* WIr2 in Cmcm: r²SCAN atomic volume 14.7 Å³/atom
* Hg6SeTe5 in P-4m2: WC atomic volume 33.9 Å³/atom
* Sc4Ni2RhAu in R-3m: r²SCAN atomic volume 16.9 Å³/atom
* Cu2NiF8 in P21/c: r2SCAN+U atomic volume 11.7 Å³/atom
* Y2LaScS6 in C2/m: SevenNet-0 (machine-learned potential) atomic volume 23.4 Å³/atom
* Sr3Co3O8 in Cm: r2SCAN+U atomic volume 12.4 Å³/atom
* Ti5Ru6 in Immm, -2% biaxial strain in the (100) plane: r²SCAN atomic volume 14.8 Å³/atom
* C2H2Cl4 in P21/c: HSE06+D3 atomic volume 18.9 Å³/atom [lab value: volume = 18.25 Å³/atom (150 K, diffraction)]
* V3Al in P4/mmm: r²SCAN atomic volume 13.7 Å³/atom
* Be2MnBr6 in Ibam: r2SCAN+U+rVV10 atomic volume 27.8 Å³/atom
* NiFeIrO6 in P-31c: r2SCAN+U atomic volume 10.4 Å³/atom
* YZrRhCu in F-43m: r²SCAN atomic volume 18.9 Å³/atom